Calculations on orthorhombic NdRhIr₂B₂ (Cmmm) with r²SCAN (remark: 4f levels left out) yield a calculated band-gap energy of 0.00 eV. Calculations on WMoN2 (P-6m2) with GGA-PBE yield a calculated band-gap energy of 0.00 eV. Calculations on inverse perovskite LiBaF₃ with GW (G₀W₀@PBE) yield a calculated band-gap energy of 9.88 eV. Experimentally, it has an optical gap of 10.08 eV (single crystal, VUV absorption edge). Calculations on tetragonal MgSnO₂ (I4mm) with HSE06@PBE yield a calculated band-gap energy of 2.86 eV. Calculations on rock salt BaS (Fm3̄m) (+0.8% biaxial strain parallel to (001)) with HSE yield a calculated band-gap energy of 3.12 eV. When unstrained BaS (Fm-3m) is measured, the band gap is 4.0 eV. Calculations on monoclinic TlCl₃ (C2/m) with HSE yield a calculated band-gap energy of 3.31 eV. Calculations on tetragonal Cu₂GaTe₂I (I4̄m2) with r2SCANh yield a calculated band-gap energy of 1.00 eV. With r²SCAN, we obtain for the (10-10) surface of wurtzite HgS (P63mc) (7.2 Å film) a calculated band-gap energy of 0.91 eV. When bulk HgS (trigonal) is measured, the band gap is 2.0 eV (approximate value).